Calculated properties

Calculations on NbVO5 (P2_1/c) with r2SCAN+U+rVV10 yield a density of 3.36 g/cm³ and an energy above competing phases of 16 meV/atom. With r2SCAN+rVV10, we obtain for amorphous Si61Al25B14 oxide (remark: a learned potential made the glass) a density of 2.263 g/cm³, a Young's modulus of 70.917 GPa, a mean coordination of the cations of 3.907, a mean bond length of 1.631 Å and a formation energy of -2.932 eV/atom. Calculations on amorphous Zr0.56Co0.29Nb0.08Ta0.07 alloy with r²SCAN (remark: a learned potential made the glass) yield a density of 7.894 g/cm³, a mean coordination of 12.477, a mean bond length of 2.988 Å and a formation energy of -0.009 eV/atom. As measured, MgO (Fm-3m) has a density of 3.58 g/cm³ (periclase, 298 K) and a cohesive energy of 5.2 eV per atom (with the zero-point energy taken out). Calculations on rock-salt MgO with r²SCAN yield a density of 3.60 g/cm³, an energy above competing phases of -1570 meV/atom and a cohesive energy of 5.25 eV/atom. With r2SCAN+rVV10, we obtain for BeCdSi2P4 (I-42m) a density of 3.36 g/cm³, an energy above competing phases of 74 meV/atom and a cohesive energy of 3.92 eV/atom. Calculations on TiGeTe (P4/nmm) with optB86b-vdW yield a density of 6.93 g/cm³, an energy above competing phases of -12 meV/atom and a states at Fermi level of 0.16 per eV per atom. With r²SCAN, we obtain for Mn2NF (Cm) a density of 4.81 g/cm³, a cohesive energy of 4.32 eV/atom and a states at Fermi level of 0.034 per eV per atom. Calculations on Tl3NbS4 (Fdd2) with r2SCAN+rVV10 yield a density of 6.03 g/cm³, an energy above competing phases of 16 meV/atom and a cohesive energy of 4.02 eV/atom. With r²SCAN, we obtain for KTbP2O7·2H2O (P2_1/c) a density of 3.30 g/cm³. With r²SCAN, we obtain for ZrZnAlIn (Pmmm) a density of 6.753 g/cm³, a mean distance to the nearest neighbour of 2.935 Å, a mean distance from Al to its 12 nearest neighbours of 2.961 Å and a mean distance from In to its 12 nearest neighbours of 2.961 Å. With r²SCAN, we obtain for L12 AgCu3 (Pm-3m) a density of 9.578 g/cm³, a mean distance to the nearest neighbour of 2.635 Å, a lattice constant a of 3.727 Å and a mean distance from the Ag site to its 12 nearest neighbours of 2.635 Å. Calculations on Rh2PtAl3 (P4/mmm) with r²SCAN (remark: elastically unstable) yield a density of 9.79 g/cm³.